Computed values

Al2SiO5 [No. 63] by DFT (r2SCAN) => atomic volume 9.2 Å³ per atom [lab value: Al2SiO5 (P-1): volume 9.13 Å³/atom (diffraction)]
Al6Ga2Fe [No. 189] by DFT (r2SCAN) => atomic volume 15.4 Å³ per atom
Cr9P8O32 [No. 2] by r2SCAN+U => atomic volume 12.1 Å³ per atom
AlZnBa2 [No. 44], -0.75% (100) biaxial strain by MACE-MPA-0 (machine-learned potential) => atomic volume 32.7 Å³ per atom
TaBaNO2 [No. 99] by WC => atomic volume 14.0 Å³ per atom
CaRuSb2 [P4/nmm] by DFT (r2SCAN) => atomic volume 24.4 Å³ per atom
GaNiPdAu [No. 47] by MACE-MPA-0 (machine-learned potential) => atomic volume 14.6 Å³ per atom
MoSe0.733Te1.267 [No. 194], random alloy by r2SCAN+rVV10 => atomic volume 24.0 Å³ per atom
CsLi2O3H3 [No. 11] by DFT (r2SCAN) => atomic volume 11.3 Å³ per atom
L12 Pt3Fe by RPBE => atomic volume 15.2 Å³ per atom [lab value: volume 14.42 Å³/atom (diffraction)]
Ag3VSe4 [P-42m] by SevenNet-l3i5 (machine-learned potential) => atomic volume 26.3 Å³ per atom
vanadium dioxide [No. 51] by r2SCAN+U => atomic volume 9.9 Å³ per atom [lab value: VO2 (P21/c): volume 9.79 Å³/atom (diffraction)]
magnesium molybdate [No. 63], spin-restricted by DFT (r2SCAN) => atomic volume 13.1 Å³ per atom [lab value: MgMoO4 (C2/m): volume 13.23 Å³/atom (293 K, diffraction)]
In2Au3PdCa2 [No. 156], 4 GPa by DFT (r2SCAN) => atomic volume 20.8 Å³ per atom
Cu2SiSeS2 [No. 9] by hybrid DFT (HSE06) => atomic volume 18.8 Å³ per atom
InCr2TaB4 [No. 47] by r2SCAN+rVV10 => atomic volume 10.1 Å³ per atom
Ag2CdZn3Ga2S8 [P1] by DFT (r2SCAN) => atomic volume 21.2 Å³ per atom
TcMo16Zn7O56 [No. 1] by DFT (r2SCAN) => atomic volume 18.2 Å³ per atom
TlCu(SeO4)2 [R-3] by DFT (r2SCAN) => atomic volume 14.7 Å³ per atom
Cd2Li2RbKO4 [No. 8] by DFT (r2SCAN) => atomic volume 15.0 Å³ per atom
HfLaSrBaO6 [No. 8] by DFT (PBEsol) => atomic volume 15.8 Å³ per atom
LaSbTe [No. 139] by r2SCAN+rVV10 => atomic volume 31.1 Å³ per atom
CdMgSe2 [No. 38] by WC => atomic volume 28.2 Å³ per atom
ZnRhTa [No. 189], spin-restricted by DFT (r2SCAN) => atomic volume 15.0 Å³ per atom
NaCl-type barium telluride by r2SCAN+rVV10 => atomic volume 43.2 Å³ per atom [lab value: volume 42.62 Å³/atom (diffraction)]
ScY2N3 [No. 164] by DFT (r2SCAN) => atomic volume 13.6 Å³ per atom
YIrPO [P4/nmm] by SevenNet-l3i5 (machine-learned potential) => atomic volume 15.6 Å³ per atom
3R-NbSe2 [R3m] by r2SCAN+rVV10 => atomic volume 22.5 Å³ per atom [lab value: volume 21.62 Å³/atom (diffraction)]
Sn2Mn2Sc [No. 139] by DFT (r2SCAN) => atomic volume 21.3 Å³ per atom
Ta7P4 [No. 12] by DFT (r2SCAN) => atomic volume 15.5 Å³ per atom
ULi3O4 [No. 139], uniaxial [100] strain of +2% by DFT (r2SCAN) => atomic volume 10.5 Å³ per atom
InHgBa2 [No. 225] by PET-OMAD-S (machine-learned potential) => atomic volume 35.8 Å³ per atom